At the DFT (PBE) level, YAuGa (Pnma) (wavelength: 633, thickness: 10) shows a least plasma energy over polarisations of 3.72 eV, a reflectance at 633 nm of 51 %, a plasmonic quality −ε1/ε2 at 633 nm of 0.15, a lightness L* of 74, a redness a* of 2 and a yellowness b* of 5.
At the DFT (PBE) level, cubic Laves phase SrPd2 (Fd-3m) shows a density of states within about 0.2 eV of the Fermi level of 0.426 states/eV per atom.
According to r2SCAN meta-GGA, KI5O12 (C2) has a calculated band gap of 2.97 eV.
According to r2SCAN meta-GGA, LaNi2Al5 (Immm) has a shear modulus of 67 GPa and a Young's modulus of 164 GPa.
According to r2SCAN meta-GGA, MnSe (Pm-3n) has a largest atomic moment of 4.24 μB, a magnetisation of 0.00 T and a lead of parallel spins over the best other order of -138 meV per magnetic atom.
At the DFT (PBEsol) level, RuTaCN (P3m1) (remark: without LO-TO splitting) shows a top optical phonon of 667 cm⁻¹.
At the revPBE level, gamma′-Co3Ta shows a density of states within about 0.2 eV of the Fermi level of 0.961 states/eV per atom and a mean Fermi velocity of 2.601 10⁵ m/s.
At the r2SCAN+D4 level, BiCl3 (P6_3) shows a density of 4.90 g/cm³. In the lab, BiCl3 (phase not stated) shows a density of 4.75 g/cm³ (298 K).
At the r2SCAN meta-GGA level, antifluorite K2Se shows a density of 2.30 g/cm³, an energy above competing phases of -191 meV/atom and a cohesive energy of 2.71 eV/atom. Experimentally, it has a density of 2.29 g/cm³ (cubic, 298 K) and a cohesive energy of 2.7 eV per atom (heats of formation).
At the r2SCAN, from the optical spectrum level, SrGaN (P4/nmm) shows a plasma energy of the free electrons of 3.42 eV.
According to r2SCAN meta-GGA, NbULiO6 (P2_1/c) has a density of 5.89 g/cm³, an energy above competing phases of -14 meV/atom and a cohesive energy of 6.40 eV/atom.
According to r2SCAN meta-GGA, Nb4CN2 (I4/mmm) has a volume of 12.2 Å³ per atom.
According to DFT (PBE), RhNiF6 (R-3) has a largest atomic moment of 1.71 μB, a magnetisation of 0.35 T, a size of the spin polarisation at Fermi level of 97 % and a lead of parallel spins over the best other order of 17 meV per magnetic atom.
According to r2SCAN+U, CoNiF5 (C2) has a density of 4.47 g/cm³ and an energy above competing phases of 39 meV/atom.
According to r2SCAN+rVV10, CdNa6Te4 (P6_3mc) has a hydrostatic piezoelectric coefficient of 6.6 pC/N, a least principal strain coefficient in a field along the polar axis of -7.7 pC/N, a largest piezoelectric shear coefficient of 25.4 pC/N and a largest coupling of a shear thickness vibration of 6.4 %.
According to rev-vdW-DF2, rhombohedral GeSe has a calculated band gap of 0.44 eV. In the lab, GeSe (Pnma) shows a band gap of 1.0 eV (single crystal, optical absorption).
According to r2SCAN meta-GGA, K3Zn2GeAs3 (P3m1) has a net moment of 0.00 μB per atom.
According to r2SCAN meta-GGA, Na3MgNi4O8 (C2/m) (remark: the magnetic order is undecided) has a largest atomic moment of 1.64 μB, a magnetisation of 0.38 T and a lead of parallel spins over the best other order of 0.0 meV per magnetic atom.
According to r2SCAN meta-GGA, Al6ThTb2 (P-3m1) has an energy of formation of -0.55 eV per atom.
According to r2SCAN meta-GGA, CrFeSr2AsO3 (P4/nmm) has a net moment of 0.00 μB per atom.
At the PET-OMAD-S+D3(BJ) (machine-learned potential) level, ordered BeTe0.5Se0.5 (P-4m2) shows an energy of mixing from BeTe and BeSe in the F-43m structure of 37.45 meV/atom.
At the r2SCAN+rVV10 level, Bi3CuPt3Mg2 (P3m1) shows a share of sunlight that a flat surface absorbs of 41 % and a plasmonic quality −ε1/ε2 at 800 nm of 0.85.
According to r2SCAN meta-GGA, Be2ZrGe2 (P-3m1) has a density of 5.39 g/cm³, a cohesive energy of 4.48 eV/atom and a states at Fermi level of 0.216 per eV per atom.
According to DFT-LDA, PtRuZr4 (I422) has a density of 9.56 g/cm³ and a states at Fermi level of 1.38 per eV per atom.